Computed values

| formula | space group | case | functional | remark | result | measured |
|---|---|---|---|---|---|---|
| monoclinic La2N2Te | C2/c | - | r²SCAN | - | C44 46.5 GPa; C55 49.1 GPa; C66 56.5 GPa; C15 5.0 GPa; C25 -2.1 GPa; C35 16.4 GPa | - |
| orthorhombic BaV2O8Se | Pnma | at the r²SCAN equilibrium geometry | DD-RSH-CAM with spin-orbit coupling | - | calculated smallest direct band-gap energy Eg,dir 4.73 eV | band gap = 2.13 eV (powder, UV-vis diffuse reflectance) |
| orthorhombic Mn2Sr2O5 | Pbam | - | r²SCAN+U | - | bulk elastic modulus 121 GPa | - |
| Ca on InAlP2(001) | - | - | r²SCAN with HSE06 band edges | this method failed a lab check: a barrier's change between two contacts on one III–V crystal; this method failed a lab check: a barrier's change between two nitrides or other such compounds on Si or Ge | Schottky barrier to the valence band 2.12 eV | - |
| triclinic CrLiF6 (001) | P-1 | - | r²SCAN+U+rVV10 | - | surface energy per unit area 0.1 J/m^2 | - |
| orthorhombic Ge4Te2SeS | Fmm2 | - | HSE06 | - | calculated smallest direct band-gap energy Eg,dir 0.29 eV; calculated fundamental gap including spin–orbit effects 0.10 eV; calculated SOC-corrected minimum direct gap 0.25 eV | - |
| cubic Mo2Hf | Fd-3m | - | r²SCAN+D3 | - | average volume per atom 18 Å3/atom | volume = 17.93 Å³/atom (diffraction) |
| cubic InZn | Pm-3m | - | r²SCAN | - | optical dielectric constant (real part, 633 nm) -46; absorptive part ε2 of the complex permittivity for 633 nm light 5.2 | - |
| orthorhombic Ru3Sr4O10 | Cmce | - | r²SCAN | In frozen waves, with the same functional and other k-points, the mode nearest to the one at 446 cm⁻¹ lies at 422, so that frequency is doubtful | pressure shift rate of the highest-frequency vibrational mode 9.7 cm-1/GPa; Gruneisen parameter of the highest phonon mode 2.35; minimum mode Grüneisen parameter γ_min (ω ≥ 50 cm-1) 0.67; B 165 GPa | - |
| rhombohedral PuBiLi2O6 | R-3 | - | r²SCAN+U | - | maximum integrated spin magnetization within an atomic sphere 1.32 μB | - |
| Cd(NH3)2B6O10N2H6 | Fdd2 | (010) surface, ending in H over 2 H, N, H, H and N, from the bulk band edges | HSE06 | - | surface electron affinity -1.6 eV | - |
| trigonal Yb3P6O6N8 | P-3 | temperature: 300 K | r²SCAN | - | phonon frequency below which 50% of the heat is carried for a grain size of 100 nm 315 cm-1; phonon frequency below which 90% of the heat is carried for a grain size of 100 nm 591 cm-1 | - |
| triclinic Ti2Ni3Li5O10 | P-1 | - | r²SCAN+U | - | average volume per atom 9 Å3/atom | - |
| orthorhombic Ga7Co5La | Imm2 | - | r²SCAN | - | partial DOS of La 5d states at EF per eV and La atom 0.32; partial DOS of La 4f states at EF per eV and La atom 0.062; partial DOS of Co 3d states at EF per eV and Co atom 0.64; partial DOS of Ga 4s states at EF per eV and Ga atom 0.031; partial DOS of Ga 4p states at EF per eV and Ga atom 0.16 | - |
| half-Heusler BiNiMg | F-43m | - | r²SCAN | - | plasma frequency 5.77 eV; root-mean-square Fermi velocity 7.31 ×10⁵ m/s; bulk resistivity × electron mean free path 11.1 ×10⁻¹⁶ Ω m² | - |
| orthorhombic SrBa2O3 | Cmcm | - | PBEsol | - | mean clamped-ion dielectric constant 4.493; static refractive index n(0) averaged over directions 2.120 | - |